Simulation summary

Calculations on V₂Pt₉Au (space group No. 123) with DFT (r2SCAN) yield an energy above hull of 9 meV/atom, a cohesive energy of 5.69 eV/atom, a states at Fermi level of 0.92 per eV per atom, an unenhanced Sommerfeld coefficient of 25.9 mJ/(mol K²), a density of 18.81 g/cm³ and a formation energy with spin-orbit coupling of -0.359 eV/atom. Calculations on LaLuRu2O6 (space group R3) with PBEsol+DMFT yield an electronic heat capacity coefficient γ of 101.2 mJ/(mol K²). Calculations on La₂Mg₁₂In₇ (space group No. 147) with DFT (r2SCAN) yield an energy above hull of 31 meV/atom, a cohesive energy of 2.40 eV/atom, a states at Fermi level of 0.40 per eV per atom, an unenhanced Sommerfeld coefficient of 19.7 mJ/(mol K²) and a density of 4.31 g/cm³. Calculations on CuNiCo₄ (space group No. 216) (in the TiNiCo₄ lattice) with PBEsol+DMFT yield an electronic heat capacity coefficient γ of 194.58 mJ/(mol K²). With PBEsol+DMFT at 600 K with a fixed double counting, we obtain for V₅FeNi₂ (space group No. 115) (double counting: fixed, bands: pbesol, kelvin: 600) a magnetic ions' share of the states at the poorer edge of the gap by DMFT, taken as 0 if there is no gap or a wide band sets it of 0.00 % and an electronic heat capacity coefficient by DMFT of 48 mJ/(mol K²). With r²SCAN+rVV10, we obtain for Ba₆RhF (space group No. 12) an energy above hull of 83 meV/atom, a cohesive energy of 3.34 eV/atom, a states at Fermi level of 0.68 per eV per atom, an unenhanced Sommerfeld coefficient of 12.88 mJ/(mol K²) and a density of 4.33 g/cm³. With DFT (r2SCAN), we obtain for BaPdIrO₆ (space group No. 149) a vibrational entropy (50 K) of 21.6 J/(mol K), a vibrational entropy (100 K) of 58.5 J/(mol K), a vibrational entropy (200 K) of 130.5 J/(mol K), a vibrational entropy (298 K) of 190.8 J/(mol K), a vibrational entropy (600 K) of 325.8 J/(mol K) and a vibrational entropy (1000 K) of 434.7 J/(mol K). Calculations on a (100)-oriented Zr₂TiGa₂ surface (space group No. 127) (10.5 Å thick) with PBEsol+DMFT yield an electronic heat capacity coefficient γ of 25.085 mJ/(mol K²). With PBEsol+DMFT, we obtain for Rb₂PdPtO₄ (space group No. 38) an electronic heat capacity coefficient γ of 31.032 mJ/(mol K²). Calculations on lithium superoxide (LiO₂) (space group No. 166) with r²SCAN, harmonic yield a vibrational entropy at 298 K by r2SCAN of 57.0 J/(mol K), a highest phonon at Γ without the LO shift by r2SCAN of 1283 cm⁻¹, a most imaginary phonon (negative, or 0 if there is none) by r2SCAN of 0 cm⁻¹, a lowest optical phonon at Γ (negative if imaginary) by r2SCAN of 307 cm⁻¹, a mean phonon frequency by r2SCAN of 373 cm⁻¹ and a zero-point energy by r2SCAN of 69.3 meV per atom. Calculations on VW₆Cr (space group No. 65) with DFT (r2SCAN) yield an energy above hull of 76 meV/atom, a cohesive energy of 6.97 eV/atom, a states at Fermi level of 0.43 per eV per atom, an unenhanced Sommerfeld coefficient of 8.16 mJ/(mol K²), a density of 16.62 g/cm³ and a formation energy with spin-orbit coupling of 0.026 eV/atom. Calculations on CaPd₂As₂ (space group No. 139) with DFT (r2SCAN) yield an energy above hull of 15 meV/atom, a cohesive energy of 4.00 eV/atom, a states at Fermi level of 0.35 per eV per atom, an unenhanced Sommerfeld coefficient of 4.15 mJ/(mol K²) and a density of 7.07 g/cm³. In the lab, it shows a Sommerfeld coefficient of 6.5 mJ/(mol K²) (from 0.45 to 4.5 K, from the normal-state heat capacity, on a single crystal). Calculations on YCuPb (space group P63mc) with DFT (r2SCAN) yield an energy above hull of 21 meV/atom, a cohesive energy of 4.12 eV/atom, a states at Fermi level of 0.12 per eV per atom, an unenhanced Sommerfeld coefficient of 0.87 mJ/(mol K²), a density of 8.89 g/cm³ and a formation energy with spin-orbit coupling of -0.519 eV/atom. Calculations on Ag₅Al₇ (space group No. 6) with DFT (r2SCAN) yield an energy above hull of 43 meV/atom, a cohesive energy of 3.28 eV/atom, a states at Fermi level of 0.30 per eV per atom, an unenhanced Sommerfeld coefficient of 8.5 mJ/(mol K²) and a density of 6.14 g/cm³. Calculations on Ga₂NAs (space group No. 160) with DFT (PBEsol) yield an entropy at 298.15 K of 108.88 J/(mol K). With DFT (r2SCAN), we obtain for Ni₄Pt₅ (space group No. 139) an energy above hull of 52 meV/atom, a cohesive energy of 5.30 eV/atom, a states at Fermi level of 0.67 per eV per atom, an unenhanced Sommerfeld coefficient of 14.13 mJ/(mol K²), a density of 16.48 g/cm³ and a formation energy with spin-orbit coupling of -0.068 eV/atom. With PBEsol+DMFT, we obtain for NiSi2 (space group Fm-3m) (+1% uniaxial strain along [110]) an electronic heat capacity coefficient γ of 2.133 mJ/(mol K²). Calculations on LiNi₂Si (space group No. 225) with DFT (r2SCAN) yield an energy above hull of 0.0 meV/atom, a cohesive energy of 4.37 eV/atom, a states at Fermi level of 0.54 per eV per atom, an unenhanced Sommerfeld coefficient of 5.08 mJ/(mol K²) and a density of 6.13 g/cm³. Calculations on Y₂RhAs (space group No. 38) with DFT (r2SCAN) yield an energy above hull of 105 meV/atom, a cohesive energy of 5.38 eV/atom, a states at Fermi level of 0.12 per eV per atom, an unenhanced Sommerfeld coefficient of 1.16 mJ/(mol K²) and a density of 6.74 g/cm³. Calculations on amorphous TaIr with DFT (r2SCAN) (remark: a learned potential made the glass; some cells are partly ordered) yield a vibrational entropy at 300 K of 4.82 k_B per atom and a zero-point energy of 23.6 meV/atom. Calculations on La₃RuBi (space group No. 194) with r²SCAN+rVV10 yield an energy above hull of 59 meV/atom, a cohesive energy of 5.06 eV/atom, a states at Fermi level of 0.85 per eV per atom, an unenhanced Sommerfeld coefficient of 10.00 mJ/(mol K²), a density of 8.09 g/cm³ and a formation energy with spin-orbit coupling of -0.660 eV/atom. Calculations on Y₆PSe₃S₂ (space group No. 12) with DFT (r2SCAN) yield an energy above hull of 0.0 meV/atom, a cohesive energy of 5.59 eV/atom, a states at Fermi level of 0.37 per eV per atom, an unenhanced Sommerfeld coefficient of 10.6 mJ/(mol K²) and a density of 5.24 g/cm³. With r²SCAN+rVV10, we obtain for TlAmSe₂ (space group No. 166) an energy above hull of 0.0 meV/atom, a cohesive energy of 3.94 eV/atom, a states at Fermi level of 0.51 per eV per atom, an unenhanced Sommerfeld coefficient of 4.80 mJ/(mol K²), a density of 8.50 g/cm³ and a formation energy with spin-orbit coupling of -1.340 eV/atom. Calculations on In8Bi7Sb (space group F-43m) with r²SCAN+rVV10, harmonic, at constant volume yield a harmonic heat capacity at 298 K by r2SCAN of 390 J/(mol K). With DFT (r2SCAN), we obtain for Ag₂CoV₂Se₆ (space group No. 12) an energy above hull of 58 meV/atom, a cohesive energy of 3.71 eV/atom, a states at Fermi level of 0.04 per eV per atom, an unenhanced Sommerfeld coefficient of 1.1 mJ/(mol K²) and a density of 5.77 g/cm³. With DFT (r2SCAN), we obtain for Y₅Ag₂Sb (space group No. 140) an energy above hull of 17 meV/atom, a cohesive energy of 4.12 eV/atom, a states at Fermi level of 0.85 per eV per atom, an unenhanced Sommerfeld coefficient of 16.00 mJ/(mol K²), a density of 6.04 g/cm³ and a formation energy with spin-orbit coupling of -0.514 eV/atom. With DFT (r2SCAN), we obtain for Mg3MoO6 (space group R-3) a vibrational entropy (50 K) of 6 J/(mol K), a vibrational entropy (100 K) of 31 J/(mol K), a vibrational entropy (200 K) of 102 J/(mol K), a vibrational entropy (298 K) of 169 J/(mol K), a vibrational entropy (600 K) of 316 J/(mol K) and a vibrational entropy (1000 K) of 437 J/(mol K). Calculations on Na₂[B(OH)₄]Cl (space group No. 129) with DFT (r2SCAN) yield an isochoric heat capacity (50 K) of 31 J/(mol K), an isochoric heat capacity (100 K) of 83 J/(mol K), an isochoric heat capacity (200 K) of 139 J/(mol K), an isochoric heat capacity (298 K) of 174 J/(mol K), an isochoric heat capacity (600 K) of 229 J/(mol K) and an isochoric heat capacity (1000 K) of 254 J/(mol K). Calculations on Nb6IrAl (space group Pm-3) with DFT (r2SCAN) yield an energy above hull of 0.0 meV/atom, a cohesive energy of 6.55 eV/atom, a states at Fermi level of 0.78 per eV per atom, an unenhanced Sommerfeld coefficient of 14.72 mJ/(mol K²), a density of 9.39 g/cm³ and a formation energy with spin-orbit coupling of -0.389 eV/atom. Calculations on TaVMn2 (space group P4/mmm) with DFT (r2SCAN) yield an energy above hull of 88 meV/atom, a cohesive energy of 4.86 eV/atom, a states at Fermi level of 0.25 per eV per atom, an unenhanced Sommerfeld coefficient of 2.32 mJ/(mol K²), a density of 10.98 g/cm³ and a formation energy with spin-orbit coupling of -0.096 eV/atom. With DFT (r2SCAN), we obtain for Ca5Al5Bi (space group P-6m2) an energy above hull of 29 meV/atom, a cohesive energy of 3.26 eV/atom, a states at Fermi level of 0.13 per eV per atom, an unenhanced Sommerfeld coefficient of 3.4 mJ/(mol K²), a density of 3.20 g/cm³ and a formation energy with spin-orbit coupling of -0.471 eV/atom. With r²SCAN+rVV10, we obtain for Y₆InTe₅ (space group No. 12) an energy above hull of 0.0 meV/atom, a cohesive energy of 4.87 eV/atom, a states at Fermi level of 0.42 per eV per atom, an unenhanced Sommerfeld coefficient of 11.8 mJ/(mol K²), a density of 6.09 g/cm³ and a formation energy with spin-orbit coupling of -1.431 eV/atom.